Computed values

GGA-PBEsol gives Heusler LuPd2Pb (space group Fm-3m) a density of states within about 0.2 eV of the Fermi level of 0.453 states/eV per atom, a mean Fermi velocity of 6.253 10⁵ m/s, a shear modulus (Hill average) of 27.81 GPa, a Young's modulus (Hill average) of 77.24 GPa, an elastic constant C11 of 132.4 GPa and an elastic constant C12 of 107.2 GPa. PW91 gives TiTaNb2C4 (space group I-4m2) a density of states within about 0.2 eV of the Fermi level of 0.330 states/eV per atom. revPBE+SOC gives B2 ZrRu (space group Pm-3m) a density of states within about 0.2 eV of the Fermi level of 0.306 states/eV per atom and a mean Fermi velocity of 6.519 10⁵ m/s. r²SCAN predicts that YNiC2 (space group Amm2) has a density of states within about 0.2 eV of the Fermi level of 0.270 states/eV per atom, a mean Fermi velocity of 4.014 10⁵ m/s, a Drude plasma energy (mean over directions) of 3.231 eV and a resistivity times mean free path, ρλ (mean over directions) of 21.03 10⁻¹⁶ Ω m². GGA-PBEsol gives Li2AuSn (space group F-43m) (on the lattice of Li2CuSn) a density of states within about 0.2 eV of the Fermi level of 0.226 states/eV per atom and a mean Fermi velocity of 11.26 10⁵ m/s. LDA gives Pd (shear strain of +2.25% between the [110] and [001] directions) a density of states within about 0.2 eV of the Fermi level of 2.025 states/eV per atom, a mean Fermi velocity of 3.049 10⁵ m/s, a Drude plasma energy (mean over directions) of 7.729 eV, a resistivity times mean free path, ρλ (mean over directions) of 3.973 10⁻¹⁶ Ω m², an energy relative to the unstrained cell of 1.831 meV/atom and a shear stress of 1.923 GPa. Measurements on unstrained Pd (Fm-3m) find a plasma energy of 5.46 eV (Drude fit by eye to infrared optical constants). r²SCAN gives rock-salt ZrN (16 GPa) a density of states within about 0.2 eV of the Fermi level of 0.304 states/eV per atom, a mean Fermi velocity of 10.97 10⁵ m/s, a Drude plasma energy (mean over directions) of 9.292 eV and a resistivity times mean free path, ρλ (mean over directions) of 6.428 10⁻¹⁶ Ω m². As measured, ZrN (Fm-3m) has a plasma energy of 8.07 eV (at room temperature, by spectroscopic ellipsometry, on an epitaxial film). TPSS gives TaAl3 (space group I4/mmm) (keeping the VAl3 lattice) a density of states within about 0.2 eV of the Fermi level of 0.133 states/eV per atom. GGA-PBEsol predicts that Ta2Mo2CN (space group I-4m2) has a density of states within about 0.2 eV of the Fermi level of 0.451 states/eV per atom, a shear modulus (Hill average) of 158.3 GPa, a Young's modulus (Hill average) of 400.2 GPa, an elastic constant C11 of 594.4 GPa, an elastic constant C12 of 120.3 GPa and an elastic constant C13 of 174.9 GPa. GGA-PBEsol predicts that ZrPd2Si2 (space group I4/mmm) (on the lattice of ZrNi2Si2) has a density of states within about 0.2 eV of the Fermi level of 0.508 states/eV per atom. GGA-PBE gives a slab model of the (10-10) surface of CV2 (thickness ~10 Å, W replacing the outermost V atoms) a density of states within about 0.2 eV of the Fermi level of 0.584 states/eV per atom. r²SCAN predicts that L10 AuCu (space group P4/mmm) (+1.5% biaxial strain in the (001) plane, other dimensions held) has a density of states within about 0.2 eV of the Fermi level of 0.293 states/eV per atom, a mean Fermi velocity of 11.94 10⁵ m/s, a Drude plasma energy (mean over directions) of 8.820 eV, a Drude plasma energy (in the basal plane) of 8.980 eV, a Drude plasma energy (along c) of 8.491 eV and a resistivity times mean free path, ρλ (mean over directions) of 7.907 10⁻¹⁶ Ω m². rVV10 predicts that ZrSi2C3 (space group P3m1) has a density of states within about 0.2 eV of the Fermi level of 0.334 states/eV per atom. PBE+D3(BJ) predicts that 3R-NbS2 has a density of states within about 0.2 eV of the Fermi level of 0.860 states/eV per atom and a mean Fermi velocity of 2.499 10⁵ m/s. LDA predicts that Nb3Ga2 (space group P4/mbm) has a density of states within about 0.2 eV of the Fermi level of 0.419 states/eV per atom. r²SCAN predicts that Ga3SbS4 (space group I4/mmm) has a density of states within about 0.2 eV of the Fermi level of 0.422 states/eV per atom.